First-principles data

formula & symmetry & theory & bulk modulus [GPa] & expt. \\
\hline
TiCr$_3$Ge$_2$C$_2$ & No. 156 & r2SCAN & 104 & - \\
Sr$_3$Ca$_4$Au$_4$ & No. 71 & r2SCAN & 36 & - \\
realgar (arsenic monosulfide) & - & r²SCAN+rVV10 & 14 & bulk modulus = 10.5 GPa (single crystal, hydrostatic single-crystal X-ray diffraction to 5.4 GPa) \\
Sr$_2$SnGeSe$_4$ & No. 10 & r²SCAN+rVV10 & 52 & - \\
NaClF$_4$ & No. 140 & r2SCAN & 35 & - \\
NiGaO$_3$ & No. 2 & r²SCAN+U & 210 & - \\
C$_{16}$H$_{13}$N$_3$ & No. 2 & r²SCAN+rVV10 & 13 & - \\
MgPtSn & F-43m & HSE06 & 102 & - \\